{"formula": "Mo6TiV12", "sg": "P-1", "xc": "DFT-r2SCAN", "nearest neighbours (V–Mo) [Å]": 2.56, "nearest neighbours (V–V) [Å]": 2.60, "nearest neighbours (Ti–Mo) [Å]": 2.64}
{"formula": "P (phosphorus)", "sg": "Pmna", "xc": "r²SCAN+rVV10", "permittivity at 633 nm (ε1)": 13, "permittivity at 633 nm (ε2)": 2.8}
{"formula": "CoO9Ra3Ta2", "sg": "P-3m1", "xc": "DFT-HSE06", "sizes of the largest moments within atomic spheres (Co) [μB]": 2.69}
{"formula": "Cs2HgSe4Sn", "sg": "C2/c", "xc": "r²SCAN+rVV10", "shear modulus [GPa]": 8, "Young's modulus [GPa]": 21}
{"formula": "C2CaO6Zn", "sg": "Pmna", "xc": "an estimate of Ce³⁺'s light (PBEsol ΔSCF and a learned potential's force constants, scaled to measurement)", "estimated energy of Ce³⁺'s 5d-4f emission [eV]": 3.07}
{"formula": "LaNi4P3", "sg": "P4/mmm", "xc": "DFT-r2SCAN", "volume [Å³/atom]": 14.6}
{"formula": "TbIrSi3", "sg": "I4mm", "case": "holes", "xc": "DFT-HSE06", "Seebeck coefficient at 900 K (doping 1e+18 per cm³) [μV/K]": 5, "Seebeck coefficient at 900 K (doping 1e+19 per cm³) [μV/K]": 5, "Seebeck coefficient at 900 K (doping 1e+20 per cm³) [μV/K]": 5, "Seebeck coefficient at 900 K (doping 1e+21 per cm³) [μV/K]": 5}
{"formula": "SrCO3(101) with an Ar(100) overlayer", "xc": "r²SCAN+rVV10 with HSE06 band edges", "valence offset (film less substrate) [eV]": -4.27, "conduction offset (film less substrate) [eV]": -0.265}
{"formula": "alpha-yttrium disilicate", "sg": "P-1", "case": "at 600 K", "xc": "DFT-r2SCAN", "lattice thermal conductivity (a) [W/(m K)]": 1.6, "lattice thermal conductivity (b) [W/(m K)]": 1.5, "lattice thermal conductivity (c) [W/(m K)]": 1.4}
{"formula": "MgCd(AsO4)F", "sg": "C2/c", "xc": "DFT-r2SCAN", "volume [Å³/atom]": 11.9}
{"formula": "ScSnZr3", "sg": "P-1", "xc": "DFT-r2SCAN", "formation energy [eV/atom]": -0.27}
{"formula": "double perovskite Br6Cs2CuSb", "xc": "r²SCAN+rVV10", "energy above hull [meV/atom]": 18, "cohesive energy [eV/atom]": 2.95, "density [g/cm³]": 4.83, "formation energy with spin-orbit coupling [eV/atom]": -1.204}
{"formula": "AsIn5P4", "sg": "I-4", "case": "(100) surface plane, 4.7 Å film", "xc": "DFT-HSE06", "calculated band gap [eV]": 0.00}
{"formula": "MoRhTi3", "sg": "Cmcm", "case": "(010) surface plane", "xc": "DFT-r2SCAN", "surface energy [J/m2]": 1.83}
{"formula": "Br6RbSrTi", "sg": "Cc", "xc": "r²SCAN+U+rVV10", "effective density of valence states at 300 K [per cm³]": 2.5e+20, "distance to the next valence band of its spin [eV]": 0.00, "distance to the valence top of the other spin [eV]": 1.07}
{"formula": "K3NaBr4", "sg": "Cmmm", "xc": "r²SCAN+rVV10", "field gradient Vzz (Na) [×10²¹ V/m²]": 0.118, "field gradient's asymmetry (Na)": 0.20, "quadrupole coupling size (Na) [MHz]": 0.296, "highest NQR line (Na) [MHz]": 0.149}